Computed values

r2SCAN+D3(BJ)-ATM predicts that Ta₄VMo (No. 139) has an atomic volume of 17 Å^3/atom. r2SCAN+U+rVV10 gives Zn₂FeTa₂O₈ (No. 15) an atomic volume of 11 Å^3/atom. HSE06 predicts that Co₂ZnGe₂ (No. 164) has an atomic volume of 13 Å^3/atom. PBEsol gives W2Ge (P-3m1) an atomic volume of 16 Å^3/atom. r2SCAN+rVV10 gives Sn4Te3S (Pmn21) an atomic volume of 31 Å^3/atom. r2SCAN predicts that Zr₃NiPt₂ZnAl₂ (No. 38) has an atomic volume of 17 Å^3/atom. r2SCAN predicts that LiScPtSi (F-43m) (-2% biaxial strain in the (001) plane) has an atomic volume of 14 Å^3/atom. r2SCAN gives HfTiBi (Pnma) an atomic volume of 22 Å^3/atom. In the lab, unstrained Ca (Fm-3m) shows a volume of 43.63 Å³/atom (299 K, diffraction). MEAM (force field) predicts that alpha-calcium (-1.5% [111] uniaxial strain) has an atomic volume of 43 Å^3/atom. r2SCAN+SOC gives V₃Mo₃Si₂ (No. 155) (1/1 SL) an atomic volume of 14 Å^3/atom. r2SCAN gives Ir₃InB₂ (No. 51) an atomic volume of 13 Å^3/atom. r2SCAN predicts that Ba₂TlSbO₆ (No. 225) (-4.5% equibiaxial strain in (001)) has an atomic volume of 14 Å^3/atom.